DFT results

* NaTaO3 in #63: r2SCAN+rVV10 density 7.21 g/cm³, cohesive energy 6.46 eV/atom; vs observed: NaTaO3 (Pnma): density 7.127 g/cm³ (single crystal)
* Sr3ScP3 in R3c: r2SCAN+rVV10 net moment 0.00 μB/atom
* Pd2GaAl in P4/mmm: DFT (r2SCAN) volume 14.3 Å³/atom
* L12 Mn3Sb: DFT (r2SCAN) bulk modulus 71 GPa
* Hf2MnIn in #225: DFT (r2SCAN) energy of formation -0.02 eV/atom
* CsCl-type CsAu in Pm-3m: DFT (r2SCAN) density 7.01 g/cm³, cohesive energy 2.41 eV/atom; vs observed: density 7.065 g/cm³ (CsCl type)
* LuNi2Ge2 in #139: DFT (r2SCAN) volume 15.4 Å³/atom
* Ga3BAs4 in #215: DFT (PBEsol) density 5.352 g/cm³, mean distance to the nearest neighbour 2.257 Å, lattice constant a 5.443 Å, mean distance from Ga to its 4 nearest neighbours 2.433 Å, mean distance from B to its 4 nearest neighbours 2.151 Å
* CoFeVO5 in #15: r2SCAN+U largest atomic moment 3.94 μB, magnetisation 0.00 T, lead of parallel spins over the best other order -79 meV per magnetic atom
* 3R-CaSi2: DFT (r2SCAN) (remark: doubtful) resistivity from phonons at 300 K (in the basal plane) 49.86 μΩ cm, resistivity from phonons at 300 K (along c) 33.18 μΩ cm, electron-phonon coupling constant λ 0.156, electrons' mean free path at 300 K 15.19 nm; vs observed: resistivity 33.2 μΩ cm (3-layer polytype, polycrystal, 273 K)
* Na3GeO3 in #148: DFT (r2SCAN) energy of formation -1.77 eV/atom
* TlBiS2 in #160: DFT (r2SCAN) calculated least direct gap 0.94 eV; vs observed: TlBiS2 (R-3m): band gap 0.4 eV
* AlN: DFT-LDA mean electron mass 0.33 m_e
* KLi2CuO2 in #12: DFT (r2SCAN) energy of formation -1.45 eV/atom
* Cs2Te2O5 in #38: HSE06 with spin-orbit coupling band gap with spin-orbit coupling in HSE06 2.97 eV, spin splitting at the valence edge in HSE06 15 meV, Rashba coefficient of the valence edge in HSE06 0.24 eV Å, share of the valence edge's spins on one axis in HSE06 51 %, overall share of the valence edge's spins on one axis in HSE06 50 %, spin splitting at the conduction edge in HSE06 24 meV
* LaRuSi in P4/nmm: DFT (r2SCAN) resistivity times mean free path, ρλ (along c) 12.51 10⁻¹⁶ Ω m²
* Li8Cu2O5 in #87: PBEsol, harmonic lowest optical phonon at Γ (negative if imaginary) by PBEsol 154 cm⁻¹, highest phonon at Γ without the LO shift by PBEsol 629 cm⁻¹, lowest phonon among the waves that double the cell (negative if imaginary) by PBEsol 91 cm⁻¹, most imaginary phonon (negative, or 0 if there is none) by PBEsol 0 cm⁻¹, top of the phonon spectrum by PBEsol 710 cm⁻¹, mean phonon frequency by PBEsol 372 cm⁻¹
* HfRuPdSi2 in I-4m2: DFT (r2SCAN) lowest optical phonon at the zone centre (negative if imaginary) 91.58 cm⁻¹
* CsCl-type LaIn in Pm-3m: DFT (PBE) density 6.77 g/cm³, energy above competing phases -36 meV/atom, cohesive energy 3.79 eV/atom, states at Fermi level 0.53 per eV per atom
* Nb4CrGe3 in I4/mcm: DFT (r2SCAN) density 8.27 g/cm³, energy above competing phases -15 meV/atom, cohesive energy 5.57 eV/atom, states at Fermi level 0.50 per eV per atom
* ZnTe doped to 10^16.9 cm⁻³ with arsenic and grown at 700 °C with the anion chemical potential a fraction 0.5 of the way from the anion-poor to the anion-rich limit: r2SCAN log10 of the holes per cm³ 17.67, supersaturation -0.946 eV
* Fe2P-type BaCl2: r2SCAN+rVV10 density 4.00 g/cm³, energy above competing phases -2890 meV/atom, cohesive energy 4.64 eV/atom; vs observed: BaCl2 (Pnma): cohesive energy 305.5 kcal/mol, or 4.416 eV per atom; BaCl2 (α, monoclinic): density 3.856 g/cm³ (297 K)
* Ba3SiO5 in #140: DFT (r2SCAN) static permittivity that screens a point charge 22.7
* AlBP2 in #160, (11-20)-plane biaxial strain: -1.5%, cell clamped out of plane: GLLB-SC calculated smallest direct gap 1.906 eV
* Ra2TiO4 in #14, temperature: 300: Boltzmann equation in r2SCAN mean lattice thermal conductivity in r2SCAN at 300 K 0.86 W/(m K), lattice thermal conductivity in its worst direction at 300 K by the Boltzmann equation in r2SCAN 0.72 W/(m K), ratio of the best direction's lattice thermal conductivity to the worst's at 300 K by the Boltzmann equation in r2SCAN 1.47, mean width of the phonons, as a share of their frequency, at 300 K by the Boltzmann equation in r2SCAN 7.2 %, share of the lattice thermal conductivity that is tunnelling between modes at 300 K by the Boltzmann equation in r2SCAN 37 %
* LiBiCl4 in #2: r2SCAN+rVV10 (remark: without LO-TO splitting) top optical phonon 286 cm-1
* PdS2Cl6 in #2: r2SCAN+rVV10 volume 24.9 Å³/atom
* Ca2CrSbO6 in #14: r2SCAN+U net moment 0.30 μB/atom; vs observed: saturation moment per atom 0.235 μB (polycrystal, 2 K, magnetization)
* pyrite-type CoPS: r2SCAN+rVV10 density 5.17 g/cm³, energy above competing phases 13 meV/atom, cohesive energy 4.50 eV/atom; vs observed: CoPS (pyrite-type derivative, tetragonal): density 5.08 g/cm³ (298 K, X-ray density)
* NiAl in #187, using the AgAl cell parameters: DFT (PBEsol) density of states within about 0.2 eV of the Fermi level 0.625 states/eV per atom, mean Fermi velocity 4.479 10⁵ m/s, largest spin moment on one atom 0.000 μB
* MoSiC2 in P3m1: DFT-LDA lattice constant a 3.080 Å, lattice constant c 10.93 Å
* W: DFT (PBEsol) density of states within about 0.4 eV of the Fermi level 0.498 states/eV per atom, shear modulus (Hill average) 157.2 GPa, Young's modulus (Hill average) 406.3 GPa, elastic constant C11 548.4 GPa, elastic constant C12 214.9 GPa, elastic constant C44 151.1 GPa; vs observed: shear modulus 160 GPa (298 K, annealed), Young's modulus 405 GPa (298 K, fibre), C11 500 GPa (single crystal, 298 K), C12 199 GPa (single crystal, 298 K), C44 160 GPa (bcc)